With HSE06, we obtain for NaBaH₃ (I4/mcm) a theoretical least direct gap of 3.29 eV. Calculations on YGe₃ (Cmcm) with r²SCAN+rVV10 yield a density of 6.12 g/cm³, an energy above competing phases of 222 meV/atom, a cohesive energy of 4.45 eV/atom and a states at Fermi level of 0.39 per eV per atom. Calculations on orthorhombic stannous selenide (Pnma) with rev-vdW-DF2 yield an energy of formation of -0.48 eV/atom. Measurements on it find a formation enthalpy of -94.1 kJ/mol (298 K). Calculations on BaPdSc₂Se₆ (C2/m) with r²SCAN+rVV10 yield a volume of 29.2 Å³/atom. With PBEsol, we obtain for CuScO₂ (copper scandium oxide) (R3̄m) (on the lattice of CuGaO2) a theoretical band gap of 1.83 eV. When unstrained CuScO2 (3-layer polytype, R-3m) is measured, the optical gap is 3.88 eV (powder, UV-vis absorption spectra). Calculations on CsNbMoO₆ (Cc) with r²SCAN yield an electronic permittivity by r2SCAN of 4.62. Calculations on RbAuS2 (P4/mbm) with HSE06 yield a theoretical band gap of 2.14 eV. Calculations on Ni₃Bi₂S₂ (Pmm2) with r²SCAN+rVV10 yield a volume of 18.5 Å³/atom. Experiment gives Ni3Bi2S2 (C2/m) a volume of 18.28 Å³/atom (diffraction). Calculations on Al2Se3 (Cc) with r²SCAN yield an electronic permittivity by r2SCAN of 5.33. With HSE06, we obtain for CsMgF3 (Pm-3m) a theoretical band gap of 9.01 eV. With r²SCAN, we obtain for LuMnSi₂ (Cmcm) a bulk modulus of 127 GPa. With PBE, we obtain for NbFe₃B₂ (P6/mmm) a net moment of 0.15 μB/atom. With r²SCAN, we obtain for Nb₄NiGe (P4/mcc) (element: Ni) a mean screening shift of Ni 2p3/2 of -0.37 eV. With rVV10, we obtain for MgGe₂SiO₅ (P3m1) (at 0.5 GPa) a theoretical band gap of 0.16 eV. With r²SCAN, we obtain for In₃AlSb₄ (I4̄2m) a net moment of 0.00 μB/atom. With r²SCAN, we obtain for ScPt₄Ga (P4/mmm) a density of 16.07 g/cm³, a cohesive energy of 5.90 eV/atom and a states at Fermi level of 0.18 per eV per atom.